Measured properties

compound & method & cell volume [Å³] \\
\hline
Tl (β (bcc, W type), Im-3m, 2 atoms per cell, phase stable above 503 K) & experiment & 58.37 \\
TiClO (Pmmn, 6 atoms per cell, diffraction) & experiment & 102.4 \\
RbAuI3 (C2/m, Z = 4, 295 K, diffraction) & experiment & 816.9 \\
KFeCuP2O8 (P21/c, 52 atoms per cell, 293 K, diffraction) & experiment & 644.3 \\
MnS (γ, hexagonal, P63mc, 4 atoms per cell, 298 K) & experiment & 88.62 \\
UIrGe (orthorhombic TiNiSi-type, Pnma, Z = 4, diffraction) & experiment & 224.1 \\
LaAu2Si2 (ThCr2Si2 type, I4/mmm, 10 atoms per cell, X-ray powder diffraction) & experiment & 191.5 \\
(NSF)4 (P-421c, Z = 2, single crystal, X-ray diffraction) & experiment & 363.3 \\
La2Hf2O7 (cubic pyrochlore, Fd-3m, 88 atoms per cell, 300 K, powder XRD Rietveld) & experiment & 1250 \\
MnCu2GeS4 (Pmn21, 16 atoms per cell, polycrystal) & experiment & 309 \\
K2FeH12S2O14 (P21/c, Z = 2, 298 K, diffraction) & experiment & 664.7 \\
LaAlSi2 (P-3m1, Z = 2, diffraction) & experiment & 174.4 \\
C7H7N5O2S (P-1, 44 atoms per cell, 296 K, diffraction) & experiment & 483.7 \\
Mo2C (Pbcn, Z = 4, powder XRD) & experiment & 148.6 \\
LuPtGe (Pnma, 12 atoms per cell, single crystal, single-crystal diffraction) & experiment & 220 \\
Ta (bcc, Im-3m, 2 atoms per cell, bulk) & experiment & 35.94 \\